Calculated properties

r2SCAN run on Ba2Mg(OH)6 in P21/c finished: electrons per atom (filled shells, Ba 5p) = 5.9, band centre from the valence band top (filled shells, Ba 5p) = -9.99 eV, electrons per atom (filled shells, O 2p) = 5.3, band centre from the valence band top (filled shells, O 2p) = -1.80 eV, electrons per atom (filled shells, H 1s) = 0.3, band centre from the valence band top (filled shells, H 1s) = -4.70 eV
r2SCAN run on HfTa2N4 in Cmcm finished: density = 12.8 g/cm³
r2SCAN run on pyrochlore lanthanum stannate, 600 K finished: frequency below which heat is carried (50%) = 51 cm-1, frequency below which heat is carried (90%) = 180 cm-1
HSE06 + SOC run on Ge/Ga0.625In0.375P heterojunction, pseudomorphic on Hg0.1875Zn0.8125Se(110) (remark: this method failed a lab check: barrier for electrons) finished: electron barrier from the first layer into the second = 0.251 eV
r2SCAN run on TiMnAl2 in Cmcm finished: colour CIELAB (L*) = 78, colour CIELAB (a*) = -1, colour CIELAB (b*) = 2, colour CIELAB (C*) = 2
PBEsol+DMFT at 600 K run on MnHf3N3 in P4/nmm, double counting: following, bands: pbesol, kelvin: 600 finished: magnetic ions' share of the states at the poorer edge of the gap by DMFT, taken as 0 if there is no gap or a wide band sets it = 0.00 %
PBE0-1/3 run on CsCdBr3 in P63/mmc finished: calculated widest gap near the Fermi level = 5.515 eV, calculated gap between filled and empty levels = 5.515 eV; vs lab value: optical gap 4.1 eV (experimental value quoted from earlier work)
r2SCAN run on Ag2NiCr3Se8 in R-3m finished: rms displacement along one axis at 298 K (Ag) = 0.118 Å, rms displacement along one axis at 298 K (Ni) = 0.093 Å, rms displacement along one axis at 298 K (Cr) = 0.099 Å, rms displacement along one axis at 298 K (Se) = 0.100 Å
r2SCAN+rVV10 run on C8H10Li4O13 in C2221 finished: bulk modulus = 34 GPa
r2SCAN+rVV10 run on KCePo2 in R-3m finished: nearest neighbours (Ce–Po) = 3.29 Å, nearest neighbours (K–Po) = 3.58 Å
r2SCAN run on Ti8AlC4 in I4/m finished: resistivity rise at 300 K = 0.44 % per K, resistivity at 77 K = 3.8 μΩ cm, resistivity of 8nm wire along best of three axes at 300 K = 36 μΩ cm, current weighted mean free path at 300 K = 4.0 nm, Drude lifetime at 300 K = 13 fs, electronic thermal conductivity by Wiedemann Franz at 300 K = 14 W/(m K)
r2SCAN run on Sc2HfP3 in C2/m finished: mean Bader charge (Sc) = 1.68 e, mean Bader charge (Hf) = 1.90 e, mean Bader charge (P) = -1.75 e